Computed values

When CoZnBa₂O₄ (P3₁21, trigonal) is calculated with r²SCAN+U, the calculated minimum direct band gap is 2.24 eV.
We ran GW (G0W0 from r²SCAN) on NbLaCa₂O₆ (R3, rhombohedral) and found that its calculated minimum direct band gap is 5.99 eV, its quasiparticle renormalization factor Z at the VBM is 0.76, its QP renormalization factor Z_CBM is 0.79, its calculated SOC-corrected band gap is 5.85 eV and its calculated minimum vertical band gap in the presence of SOC is 5.92 eV.
When NiBiLi₄O₆ (C2, monoclinic) is calculated with r²SCAN+U, the calculated minimum direct band gap is 0.94 eV and the calculated SOC-corrected band gap is 0.81 eV.
When Ga₂Te₃ (Cc, monoclinic) is calculated with HSE06 hybrid DFT, the calculated minimum direct band gap is 1.51 eV, the calculated SOC-corrected band gap is 1.14 eV and the calculated minimum vertical band gap in the presence of SOC is 1.30 eV. When Ga2Te3 (sphalerite, F-43m) is measured, the band gap is 1.35 eV (298 K).
We ran HSE06 hybrid DFT on Ni₂ZnRb₃F₉ (P-3m1, trigonal) and found that its calculated minimum direct band gap is 6.27 eV.
We ran r²SCAN+U on WZn₂O₄ (C2/c, monoclinic) and found that its calculated minimum direct band gap is 1.50 eV, its calculated SOC-corrected band gap is 1.42 eV and its calculated minimum vertical band gap in the presence of SOC is 1.44 eV.
When TlAsO₂ (Cc, monoclinic) is calculated with HSE06 hybrid DFT, the calculated minimum direct band gap is 3.52 eV, the calculated SOC-corrected band gap is 3.06 eV and the calculated minimum vertical band gap in the presence of SOC is 3.40 eV.
When NpAlBaO₆ (P312, trigonal) is calculated with HSE06 hybrid DFT, the calculated minimum direct band gap is 2.95 eV, the calculated SOC-corrected band gap is 2.59 eV and the calculated minimum vertical band gap in the presence of SOC is 2.64 eV.
When Ca3SnH2 (Cmcm) is calculated with HSE06 hybrid DFT, the calculated minimum direct band gap is 0.55 eV, the calculated SOC-corrected band gap is 0.51 eV and the calculated minimum vertical band gap in the presence of SOC is 0.51 eV.
When InCsCl₃ (I4/m, tetragonal) (geometry: r2SCAN-rVV10) is calculated with G0W0 from r²SCAN, plus r²SCAN's shift by spin-orbit coupling, the calculated minimum direct band gap is 3.68 eV. Measurements on it find an optical gap of 3.0 eV (charge-ordered distorted double perovskite, 300 K, optical absorbance).
We ran HSE06 hybrid DFT on Ag₄K₂Se₃ (C2/m, monoclinic) and found that its calculated minimum direct band gap is 0.64 eV, its calculated SOC-corrected band gap is 0.62 eV and its calculated minimum vertical band gap in the presence of SOC is 0.62 eV.
We ran HSE06 hybrid DFT on FeK₂C₄O₄ (Fddd, orthorhombic) and found that its calculated minimum direct band gap is 4.69 eV and its calculated SOC-corrected band gap is 4.64 eV.
We ran HSE06 hybrid DFT on Zr₂NaK₃Te₆ (C2/m, monoclinic) and found that its calculated minimum direct band gap is 1.78 eV, its calculated SOC-corrected band gap is 1.22 eV and its calculated minimum vertical band gap in the presence of SOC is 1.50 eV.
When Ca₂TlNaF₈ (Pmmm, orthorhombic) is calculated with HSE06 hybrid DFT, the calculated minimum direct band gap is 4.31 eV, the calculated SOC-corrected band gap is 4.33 eV and the calculated minimum vertical band gap in the presence of SOC is 4.33 eV.
We ran HSE06 hybrid DFT on TlInPO₄F (Pna2₁, orthorhombic) and found that its calculated minimum direct band gap is 5.43 eV, its volumetric mass density is 5.70 g/cm3 and its energy relative to competing phases is -32 meV atom⁻¹.
When CdH₄P₂O₄ (C2/c, monoclinic) is calculated with HSE06 hybrid DFT, the calculated minimum direct band gap is 6.44 eV and the calculated SOC-corrected band gap is 6.35 eV.